The ionization energy is 6.75 eV for vanadium, 10.45 eV for iodine, 5.69 eV for strontium, 6.27 eV for neptunium, 9.32 eV for astatine and 6.11 eV for thallium.